Task: estimate the r2SCAN result for wolframite-type magnesium tungsten oxide (MgWO4).
Answer: volume at 300 K 11.05 Å³/atom, density at 300 K 6.81 g/cm³, static bulk modulus 148 GPa, bulk modulus at 0 K 144 GPa, bulk modulus at 300 K 141 GPa and heat capacity at constant pressure at 300 K 109.2 J/(mol K)
In the lab, it shows a volume of 10.98 Å³/atom (diffraction), a density of 6.8 g/cm³ (monoclinic), a bulk modulus of 160 GPa (wolframite, powder, high-pressure x-ray diffraction) and a heat capacity of 109 J/(mol K) (296.01 K).

Task: estimate the PBEsol+DMFT result for NiVO4 (C2/m).
Answer: electronic heat capacity coefficient γ 18.372 mJ/(mol K²)

Q: What does r2SCAN give for In2AsSe (P4/mmm)?
A: The energy above hull is 122 meV/atom, the cohesive energy is 2.96 eV/atom, the states at Fermi level is 0.22 per eV per atom, the unenhanced Sommerfeld coefficient is 2.04 mJ/(mol K²) and the density is 6.71 g/cm³.

Q: What does r2SCAN give for beta1-NiZn?
A: The energy above hull is 11 meV/atom, the cohesive energy is 3.31 eV/atom, the states at Fermi level is 0.45 per eV per atom, the unenhanced Sommerfeld coefficient is 2.10 mJ/(mol K²) and the density is 8.91 g/cm³.

Q: What does PBEsol+DMFT give for TiNb2TaC4 (P2/m)?
A: The electronic heat capacity coefficient γ is 7.840 mJ/(mol K²).

Task: estimate the r2SCAN result for Ag3TcI2F6 (P-1).
Answer: energy above hull 0.0 meV/atom, cohesive energy 3.39 eV/atom, states at Fermi level 0.51 per eV per atom, unenhanced Sommerfeld coefficient 14.4 mJ/(mol K²), density 5.60 g/cm³ and formation energy with spin-orbit coupling -1.499 eV/atom

Task: estimate the r2SCAN result for BaPd2Ga2 (I4/mmm).
Answer: energy above hull 35 meV/atom, cohesive energy 3.89 eV/atom, states at Fermi level 0.52 per eV per atom, unenhanced Sommerfeld coefficient 6.15 mJ/(mol K²) and density 7.35 g/cm³

Q: What does PBEsol give for A15 Mo3Ge (Pm-3n)?
A: The mean linear thermal expansion coefficient at 300 K is 6.349 10⁻⁶/K, the mean Grüneisen parameter at 300 K is 1.874, the heat capacity at constant pressure at 300 K is 94.56 J/(mol K) and the entropy at 298.15 K is 114.00 J/(mol K).

Q: What does r2SCAN give for W5Mo3 (P4/mmm)?
A: The energy above hull is 4 meV/atom, the cohesive energy is 7.09 eV/atom, the states at Fermi level is 0.45 per eV per atom, the unenhanced Sommerfeld coefficient is 8.40 mJ/(mol K²), the density is 15.85 g/cm³ and the formation energy with spin-orbit coupling is 0.005 eV/atom.

Q: What does r2SCAN give for CaLaMg4 (F-43m)?
A: The energy above hull is 5 meV/atom, the cohesive energy is 2.28 eV/atom, the states at Fermi level is 0.53 per eV per atom, the unenhanced Sommerfeld coefficient is 7.50 mJ/(mol K²) and the density is 2.70 g/cm³.

Task: estimate the PBEsol+DMFT result for alpha-ZrCr2.
Answer: electronic heat capacity coefficient γ 4.968 mJ/(mol K²)

Task: estimate the r2SCAN result for AgCrHfS4 (Imma).
Answer: isochoric heat capacity (50 K) 43.4 J/(mol K), isochoric heat capacity (100 K) 91.0 J/(mol K), isochoric heat capacity (200 K) 141.4 J/(mol K), isochoric heat capacity (298 K) 158.2 J/(mol K), isochoric heat capacity (600 K) 170.1 J/(mol K) and isochoric heat capacity (1000 K) 172.9 J/(mol K)

Q: What does r2SCAN+rVV10, harmonic give for sulvanite-type copper tantalum telluride (Cu3TaTe4)?
A: The top of the phonon spectrum by r2SCAN is 228 cm⁻¹, the vibrational entropy at 298 K by r2SCAN is 318.4 J/(mol K), the most imaginary phonon (negative, or 0 if there is none) by r2SCAN is 0 cm⁻¹, the root-mean-square displacement of Te along one axis at 0 K by r2SCAN is 0.0383 Å, the mean frequency of Te's vibrations by r2SCAN is 124 cm⁻¹ and the mean force constant of Te by r2SCAN is 142 N/m.

Task: estimate the r2SCAN result for BaSr3In4 (P4/mmm).
Answer: energy above hull 35 meV/atom, cohesive energy 2.66 eV/atom, states at Fermi level 0.46 per eV per atom, unenhanced Sommerfeld coefficient 8.64 mJ/(mol K²) and density 5.13 g/cm³

Task: estimate the r2SCAN result for Zr3Ru4In (R-3m).
Answer: energy above hull 0.0 meV/atom, cohesive energy 6.21 eV/atom, states at Fermi level 0.45 per eV per atom, unenhanced Sommerfeld coefficient 8.48 mJ/(mol K²) and density 9.68 g/cm³

Q: What does r2SCAN give for Lu2Ni2Al (Immm)?
A: The energy above hull is 0.0 meV/atom, the cohesive energy is 4.89 eV/atom, the states at Fermi level is 0.52 per eV per atom, the unenhanced Sommerfeld coefficient is 6.15 mJ/(mol K²) and the density is 9.39 g/cm³.